Calculated properties

compound & space group & system & method & remark & result \\
\hline
calcium thiosilicate (Ca2SiS4) & P2_1 & - & PBEsol ΔSCF, scaled to measurement & - & estimated lowest 4f→5d absorption energy of Ce³⁺ 3.01 eV \\
LiSmTeSe & R3m & 1/1 SL & r2SCAN meta-GGA & doubtful: the run may have ended in a false, metastable or unconverged electronic or spin state & DOS within ~0.4 eV of EF 1.000 states/eV per atom; spin polarisation near the Fermi level 70.05 %; maximum spin magnetic moment on a single atom 5.126 Bohr magnetons \\
Ca5Ge3 on Si(110) & - & - & r2SCAN meta-GGA & - & interfacial energy σ 0.523 J/m² \\
lead fluoride iodide (PbIF) & P4/nmm & - & r2SCAN+rVV10 & - & average Bader charge of Pb 1.36 e; average Bader charge of I -0.56 e; average Bader charge of F -0.81 e \\
Hf5In3 & - & slab model of the (110) surface, ~11 Å slab cut parallel to {100} of the cubic parent structure, with Sn occupying the outermost In sites & WC & - & calculated VBM–CBM gap 0.00 eV \\
V4Mo2Cr3 & P-3m1 & - & r2SCAN meta-GGA & - & bulk elastic modulus 141 GPa \\
barium zirconium trisulfide (BaZrS3) & Cc & - & r2SCAN+rVV10 shifted to the HSE06 gap & - & calculated absorption onset relative to the band gap 0.04 eV; lowest photon energy with direct absorption coefficient α_dir ≥ 10 μm⁻¹ 1.84 eV; ideal solar conversion efficiency of a 0.5 micron thick PV cell without phonon-assisted absorption 29.4 % \\
RhIrTe4 & P2/m & - & r2SCAN+rVV10 & - & elastic stiffness C46 -10.9 GPa \\
CoPd6Zn5 & Immm & - & r2SCAN with spin–orbit coupling & - & orbital magnetic moment of cobalt with spins along the b axis 0.107 Bohr magnetons; orbital magnetic moment of cobalt with spins along c 0.094 Bohr magnetons \\
La3CoGa3Ge2 & P31m & neutral Ga self-interstitial, relative to the pure elements, supercell of 27 atoms & r2SCAN meta-GGA & - & defect formation energy 0.44 eV \\
Sr2MgRh3As4 & P-4m2 & - & r2SCAN meta-GGA & - & resistivity × MFP, worst axis 46.7 ×10⁻¹⁶ Ω m² \\
cubic BaZrO3(100)/tetragonal BaHfN2(001) junction & - & - & r2SCAN+rVV10 & - & W_sep 2.89 J/m²; minimum interfacial distance 2.22 Å; interface dipole (ID) 2.28 eV \\
Tb2DyYN4 & P2/m & - & r2SCAN shifted to the HSE06 gap & - & long-wavelength refractive index 3.10; optical dielectric constant 9.60; refractive index n (λ = 589 nm) 2.90; Δn (long-wavelength limit) 0.002; Δn at 589 nm 0.004; lowest photon energy with direct absorption coefficient α_dir ≥ 1 μm⁻¹ 1.18 eV \\
Sc2In3Al & Cmmm & - & r2SCAN meta-GGA & - & EFG Vzz (Sc) 0.67 ×10²¹ V/m²; asymmetry parameter of the electric field gradient at Sc 0.98; Sc quadrupolar coupling magnitude 3.57 MHz; maximum scandium nuclear quadrupole resonance (NQR) frequency 0.686 MHz; EFG Vzz (Al) -2.56 ×10²¹ V/m²; asymmetry parameter of the electric field gradient at Al 0.77 \\
(100) Mg2GaVN4 surface & Pmn2_1 & terminated by half a layer of Mg2N2, with GaVN2, Mg2N2 and GaVN2 beneath & r2SCAN meta-GGA & - & energy of occupied surface states above the valence band maximum 0.11 eV; E_CBM − ESS (lowest unoccupied surface state) 0.14 eV; isotropic part of the surface stress tensor (positive for tension) 2.9 N/m \\
Ni2RhS4 & Imma & - & r2SCAN+rVV10 & - & spin polarization P of the electric current (P < 0 for minority spin) -21 %; Fermi velocity (RMS average) 2.87 10⁵ m/s; ħω_p (minimum over directions) 2.32 eV; electron mean free path–resistivity product λρ_0 21.9 10⁻¹⁶ Ω m²; ρ × λ (best axis) 15.3 10⁻¹⁶ Ω m²; resistivity × electron MFP, worst axis 29.6 10⁻¹⁶ Ω m² \\